composition	conventional cell volume (experimental)
CeCoSi3 (BaNiSn3 type, I4mm, Z = 2)	163.6 Å³, or 16.36 Å³ per atom
Zr2Ni (I4/mcm, Z = 4)	219.9 Å³, or 18.32 Å³ per atom
Tb3Ga5O12 (Ia-3d, 160 atoms per cell, powder X-ray diffraction)	1884 Å³, or 11.77 Å³ per atom
Na2Po (Fm-3m, 12 atoms per cell)	417.3 Å³, or 34.78 Å³ per atom
Na3AsS3 (P213, Z = 4, diffraction)	628.5 Å³, or 22.45 Å³ per atom
USnTe (P4/nmm, 6 atoms per cell, diffraction)	165.7 Å³, or 27.61 Å³ per atom
Nd4(GeS4)3 (trigonal, R3c, hexagonal axes, Z = 6)	2551 Å³, or 22.38 Å³ per atom
NiSi2P3 (Imm2, 12 atoms per cell, X-ray diffraction)	205.9 Å³, or 17.16 Å³ per atom
CoP3 (skutterudite, Im-3, 32 atoms per cell, 298 K)	457.8 Å³, or 14.31 Å³ per atom
NiBr2 (CdCl2 type, R-3m, hexagonal axes, Z = 3, 298 K)	218.1 Å³, or 24.24 Å³ per atom
NdInAu2 (Heusler type, Fm-3m, Z = 4, 298 K, cubic cell doubled relative to CsCl cell)	347.4 Å³, or 21.71 Å³ per atom
BaOs4Sb12 (filled skutterudite, Im-3, 34 atoms per cell)	814.8 Å³, or 23.96 Å³ per atom
NaNdH2S2O9 (P3121, Z = 3, 296 K, diffraction)	540.6 Å³, or 12.01 Å³ per atom
ZnO (wurtzite, P63mc, Z = 2, varistor ceramic main phase, small amount of Co dissolved)	47.18 Å³, or 11.80 Å³ per atom
BaCr10O15 (Cmce, 104 atoms per cell, diffraction)	1093 Å³, or 10.51 Å³ per atom
BaYSi4N7 (hexagonal, P63mc, Z = 2)	313.2 Å³, or 12.05 Å³ per atom
HgC5NH3I2Cl2 (C2/c, Z = 8, 110 K, diffraction)	2177 Å³, or 19.44 Å³ per atom
Zn(InTe2)2 (I-4, Z = 2)	456.2 Å³, or 32.59 Å³ per atom
MoP (WC type, P-6m2, 2 atoms per cell)	28.91 Å³, or 14.46 Å³ per atom
Bi2Ga4O9 (Pbam, 30 atoms per cell, four-circle X-ray diffraction)	388.8 Å³, or 12.96 Å³ per atom
YbFeO3 (Pnma, Z = 4, powder XRD)	220.1 Å³, or 11.00 Å³ per atom
V3ZnO8 (Iba2, 96 atoms per cell, diffraction)	1194 Å³, or 12.44 Å³ per atom
Sr2LuSbO6 (cubic, Fm-3m, 40 atoms per cell)	549 Å³, or 13.72 Å³ per atom
C24H20BRb (I-42m, 92 atoms per cell, 153 K, diffraction)	1002 Å³, or 10.89 Å³ per atom